Measured properties

In the laboratory, LiNbO2 (P63/mmc, 8 atoms per cell, diffraction) shows a unit cell volume of 77 Å³.

According to lab measurements, NbC (fcc, Fm-3m, 8 atoms per cell) has a unit cell volume of 91 Å³.

According to lab measurements, C6H3O4N2Cl (P21/c, 64 atoms per cell, 150 K, diffraction) has a unit cell volume of 790 Å³.

According to lab measurements, HoP (NaCl type, Fm-3m, Z = 4, powder) has a unit cell volume of 178 Å³.

According to lab measurements, Na2Al2Si3H4O12 (Fdd2, 184 atoms per cell, diffraction) has a unit cell volume of 2250 Å³.

According to lab measurements, Ti2Be17 (Nb2Be17 type, R-3m, hexagonal axes, Z = 3) has a unit cell volume of 501 Å³.

In the laboratory, Cu3As2O8 (P21/c, Z = 2, diffraction) shows a unit cell volume of 296 Å³.

According to lab measurements, TiPd2 (MoSi2 type, I4/mmm, 6 atoms per cell) has a unit cell volume of 89 Å³.

In the laboratory, NiBi (NiAs type, P63/mmc, 4 atoms per cell, composition may deviate from nominal) shows a unit cell volume of 77 Å³.

According to lab measurements, YbMg2 (P63/mmc, Z = 4, diffraction) has a unit cell volume of 340 Å³.

In the laboratory, Ca (Fm-3m, 4 atoms per cell) shows a unit cell volume of 173 Å³.

In the laboratory, H4C3N4 (P-1, 22 atoms per cell, 295 K, diffraction) shows a unit cell volume of 217 Å³.

According to lab measurements, HfB2 (P6/mmm, Z = 1, powder, 300 K, X-ray diffraction) has a unit cell volume of 30 Å³.

According to lab measurements, PrRu4P12 (filled skutterudite, Im-3, 34 atoms per cell) has a unit cell volume of 520 Å³.

In the laboratory, NiPtF6 (R-3, hexagonal axes, Z = 3, diffraction) shows a unit cell volume of 288 Å³.

In the laboratory, Cd3Au (P63cm, 24 atoms per cell, diffraction) shows a unit cell volume of 489 Å³.